Simulation summary

r2SCAN+U run on CuO3Si in P-1 finished: mean atomic volume = 11 Å³/atom [measured: CuO3Si (R-3): volume = 15.50 Å³/atom (diffraction)]
DFT-PBEsol run on AcBiRb2S4 in P2/m finished: mean atomic volume = 30 Å³/atom
DFT-r2SCAN run on La2N5V2 in P1 finished: mean atomic volume = 14 Å³/atom
DFT-r2SCAN run on Sc5GaGe2 in I4/mcm finished: mean atomic volume = 20 Å³/atom
DFT (LDA) run on AlN in F-43m, under 16 GPa pressure finished: mean atomic volume = 10 Å³/atom [measured: AlN (P63mc) at ambient pressure: volume = 10.43 Å³/atom (diffraction)]
DFT-r2SCAN run on Ag2BeGeTe4 in I-4 finished: mean atomic volume = 29 Å³/atom
DFT-r2SCAN run on HfLaNi in P4/nmm finished: mean atomic volume = 23 Å³/atom
r2SCAN+D4 run on tetradymite-type Bi2Se2Te finished: mean atomic volume = 31 Å³/atom [measured: volume = 29.43 Å³/atom (diffraction)]
HSEsol run on B2NRh2Sr in I4/mmm, under 2.5 GPa pressure finished: mean atomic volume = 12 Å³/atom
DFT-PBEsol run on GeMoSi3W in Cm finished: mean atomic volume = 14 Å³/atom
DFT-r2SCAN run on Cl6Cs2NaTi in Fm-3m, under 3 GPa pressure finished: mean atomic volume = 26 Å³/atom
rSCAN run on O4ScTa in Cmmm, -1% [010] uniaxial strain finished: mean atomic volume = 12 Å³/atom
DFT-r2SCAN run on EuO2S2SrZn2 in P3m1 finished: mean atomic volume = 19 Å³/atom
r2SCAN+rVV10 run on CuInPoSe in I212121 finished: mean atomic volume = 28 Å³/atom
DFT-HSE06 run on BaGa2GeS6 in P1 finished: mean atomic volume = 24 Å³/atom
DFT-r2SCAN run on SiSrZn in P63/mmc finished: mean atomic volume = 24 Å³/atom
DFT-r2SCAN run on MnNi5Pt6 in Cmmm finished: mean atomic volume = 13 Å³/atom
SevenNet-0 (machine-learned potential) run on Hg3Mg2S7Zn2 in R3m finished: mean atomic volume = 24 Å³/atom
DFT-r2SCAN run on FeMn5 in P-3m1 finished: mean atomic volume = 14 Å³/atom
DFT-r2SCAN run on C5Ca2Co5Y3 in Pmmm finished: mean atomic volume = 16 Å³/atom
DFT-r2SCAN run on Al12GaMg16 in Cm finished: mean atomic volume = 20 Å³/atom
B3LYP run on Ba8Bi8In8O48Sr7Zr in P1 finished: mean atomic volume = 15 Å³/atom
r2SCAN+rVV10 run on Br4CsGaMg in P21/m finished: mean atomic volume = 34 Å³/atom
DFT-HSE06 run on α-BaO8P2Zr finished: mean atomic volume = 15 Å³/atom